DFT results

DFT-r2SCAN run on MgAu5Al (P4/mmm) finished: energy above the hull (EAH) = 5 meV/atom, atomisation energy per atom = 3.57 eV per atom, DOS at the Fermi level = 0.29 per eV per atom, bare Sommerfeld coefficient = 4.83 mJ/(mol K²), crystallographic density Dx = 13.81 g/cc, E_form (SOC) = -0.375 eV per atom
PBEsol+DMFT run on hexagonal iron telluride (FeTe) (P63/mmc) finished: Sommerfeld coefficient γ = 38.82 mJ/(mol K²) [experiment: FeTe (P4/nmm): Sommerfeld coefficient = 33.4 mJ/(mol K²) (with 8 to 12% excess iron, at a low temperature, from the heat capacity, on a single crystal)]
PBEsol+DMFT run on Ti2TaW5 (C2/m) finished: Sommerfeld coefficient γ = 19.344 mJ/(mol K²)
r²SCAN+rVV10 run on AcCr4Se8 (R-3m) finished: energy above the hull (EAH) = 70 meV/atom, atomisation energy per atom = 4.16 eV per atom, DOS at the Fermi level = 0.29 per eV per atom, bare Sommerfeld coefficient = 9.0 mJ/(mol K²), crystallographic density Dx = 5.44 g/cc, E_form (SOC) = -1.050 eV per atom
PBEsol+DMFT run on Ir4Ni (I4/m) finished: Sommerfeld coefficient γ = 17.785 mJ/(mol K²)
r²SCAN+U run on nickel orthosilicate spinel (Ni2SiO4) finished: phonon contribution to the entropy (T = 50 K) = 2.1 J/(mol K), phonon contribution to the entropy (T = 100 K) = 16.1 J/(mol K), phonon contribution to the entropy (T = 200 K) = 58.8 J/(mol K), phonon contribution to the entropy (T = 298 K) = 100.8 J/(mol K), phonon contribution to the entropy (T = 600 K) = 199.5 J/(mol K), phonon contribution to the entropy (T = 1000 K) = 282.8 J/(mol K) [experiment: Ni2SiO4 (olivine, Pnma): standard entropy = 128.1 J/(mol K) (298 K)]
DFT-r2SCAN run on LaGeSbO6 (P312) finished: heat capacity Cv at 50 K = 26.1 J/(mol K), heat capacity Cv at 100 K = 65.7 J/(mol K), heat capacity Cv at 200 K = 128.7 J/(mol K), heat capacity Cv at 298 K = 166.5 J/(mol K), heat capacity Cv at 600 K = 206.1 J/(mol K), heat capacity Cv at 1000 K = 217.8 J/(mol K)
PBEsol+DMFT run on KRhCl6 (R-3) finished: Sommerfeld coefficient γ = 19.688 mJ/(mol K²)
PBEsol+DMFT run on CaRhCoP2 (I-4m2), +3% shear strain between [110] and [001] finished: Sommerfeld coefficient γ = 11.430 mJ/(mol K²)
DFT-r2SCAN run on RuIr4Ga5 (P4/mmm) finished: energy above the hull (EAH) = 19 meV/atom, atomisation energy per atom = 5.35 eV per atom, DOS at the Fermi level = 0.19 per eV per atom, bare Sommerfeld coefficient = 4.4 mJ/(mol K²), crystallographic density Dx = 14.73 g/cc, E_form (SOC) = -0.427 eV per atom
DFT-r2SCAN run on ZrRhSn (P-62c) finished: energy above the hull (EAH) = 0.0 meV/atom, atomisation energy per atom = 5.64 eV per atom, DOS at the Fermi level = 0.40 per eV per atom, bare Sommerfeld coefficient = 2.85 mJ/(mol K²), crystallographic density Dx = 9.12 g/cc, E_form (SOC) = -0.837 eV per atom
PBEsol+DMFT run on SrMgPd2Si2 (P-3m1) finished: Sommerfeld coefficient γ = 5.688 mJ/(mol K²)
DFT-r2SCAN run on Y3PdPt2Sn3 (P-62m) finished: energy above the hull (EAH) = 0.0 meV/atom, atomisation energy per atom = 5.30 eV per atom, DOS at the Fermi level = 0.31 per eV per atom, bare Sommerfeld coefficient = 6.57 mJ/(mol K²), crystallographic density Dx = 9.54 g/cc, E_form (SOC) = -1.108 eV per atom
DFT-r2SCAN run on Hf2RhPd5 (Pbam) finished: energy above the hull (EAH) = 0.0 meV/atom, atomisation energy per atom = 5.70 eV per atom, DOS at the Fermi level = 0.42 per eV per atom, bare Sommerfeld coefficient = 7.84 mJ/(mol K²), crystallographic density Dx = 13.16 g/cc, E_form (SOC) = -0.869 eV per atom
DFT-r2SCAN run on LuHfH4 (P4/mmm) finished: energy above the hull (EAH) = 0.0 meV/atom, atomisation energy per atom = 4.00 eV per atom, DOS at the Fermi level = 0.12 per eV per atom, bare Sommerfeld coefficient = 1.74 mJ/(mol K²), crystallographic density Dx = 10.54 g/cc, E_form (SOC) = -0.658 eV per atom
PBEsol+DMFT run on Pd5Li2Sb (I4/mmm), on the lattice of Pd5Cu2Sb finished: Sommerfeld coefficient γ = 6.648 mJ/(mol K²)